Simulation summary

We ran r2SCAN on BaMgInGe2 [I-4m2] and found that its imaginary part of the interband dielectric function at 0.5 eV is 29, its imaginary part of the interband dielectric function at 0.75 eV is 14, its imaginary part of the interband dielectric function at 1 eV is 13, its imaginary part of the interband dielectric function at 1.25 eV is 13, its imaginary part of the interband dielectric function at 1.5 eV is 14 and its imaginary part of the interband dielectric function at 2 eV is 19.
We ran self-consistent phonons (a learned potential corrected by r2SCAN+U, on DFT's structure as the potential relaxed it when warm) on KNbWO6 [Ima2] and found that its phonon free energy at 600 K by SCPH using a machine-learned potential corrected to r2SCAN+U is -58.5 meV atom⁻¹, its volume per atom at 600 K from SCPH with an r2SCAN+U-corrected potential is 15.74 A^3/atom and its σ (anharmonicity, 600 K, SCPH, r²SCAN+U-corrected potential) is 0.39.
When Ti$_{4}$Ta$_{2}$In [C2/m] is calculated with r2SCAN, the calculated bandgap is 0.00 eV.
We ran HSE06 on ottemannite (tin sesquisulfide) (+0.5% uniaxial strain along [010]) and found that its volume is 25.3 A^3/atom. In the lab, unstrained Sn2S3 (Pnma) shows a volume of 23.28 Å³/atom (diffraction).
When TeSeF [P$\bar{1}$] is calculated with SCAN+rVV10, the formation energy is -0.85 eV/atom.
When Ti3Pt2Ga2 [C2/m] is calculated with r2SCAN, the per-atom electron population of the occupied Ga(4p) states is 2.5 and the occupied Ga 4p band centre relative to E$_{F}$ is -3.63 eV.
We ran r2SCAN on V$_{2}$Ni$_{6}$Cu [P4$_{2}$/mnm] and found that its unscreened free-carrier plasma energy ħω_p is 2.48 eV, its lowest principal unscreened plasma frequency is 2.36 eV, its position of the lowest plasmon resonance is 12.78 eV, its percentage of solar radiation absorbed by an opaque slab is 34 %, its light transmittance τ$_{v}$ of a 10 nm layer is 9 % and its bandwidth of hyperbolic dispersion is 0.00 eV.
When Ba$_{2}$YSe$_{3}$ [C2/m] is calculated with r2SCAN+rVV10, the per-axis rms displacement of Ba atoms from equilibrium at 0 K is 0.039 Å, the per-axis rms displacement of Y atoms from equilibrium at 0 K is 0.042 Å and the per-axis rms displacement of Se atoms from equilibrium at 0 K is 0.043 Å.
We ran r2SCAN on mu-Ta$_{7}$Fe$_{6}$ and found that its electric field gradient (EFG) V$_{zz}$ at iron nuclei is -2.11 ×10²¹ V/m² and its Fe-site field-gradient asymmetry parameter is 0.18.
We ran r2SCAN+U+rVV10 on CrSn2F6 [P-1] and found that its C$_{45}$ is 1.3 GPa, its C$_{46}$ is 8.1 GPa and its C$_{56}$ is 4.6 GPa.
When beta-hafnium nitride bromide (at 600 K) is calculated with r2SCAN+rVV10, the median v$_{g}$ of heat-carrying phonons along the κ$_{max}$ direction is 2.1 km s⁻¹ and the median lifetime of heat-carrying phonons along the direction of highest thermal conductivity is 6.6 ps.
When a Cl atom occupying a S lattice site in ordered AgTe$_{0.5}$S$_{1.5}$ [Cc] (site 4a at 0.26 0.46 0.68) is calculated with r2SCAN with HSE06 band edges, the full width at half maximum of the emission band at 300 K for electron capture at charge +1 is 0.42 eV.
We ran r2SCAN+rVV10 with HSE06 band edges on a Ho atom occupying a Zn lattice site in Mg$_{2}$ZnTe$_{3}$ [Cc] (remark: 4f levels left out) and found that its charge-state transition level (-/+) referenced to the VBM is 2.32 eV and its charge-state transition level (-/+) under the CBM is 0.61 eV.
We ran r2SCAN on Li$_{8}$ScO$_{6}$ [R$\bar{3}$] and found that its formation energy is -2.19 eV/atom.
We ran r2SCAN+rVV10 and r2SCAN on ordered InSe$_{0.25}$S$_{0.75}$ [Pmn2$_{1}$] and found that its α$_{e}$ is 1.15, its electron polaron binding energy is 28 meV, its effective mass of the electron polaron is 0.55 m0 and its average LO phonon energy is 23 meV.
We ran r2SCAN on CaAu$_{4}$Zn$_{2}$Ga [R$\bar{3}$m] and found that its wavelength at the reflectance minimum is 520 nm and its reflectance at the dip is 66 %.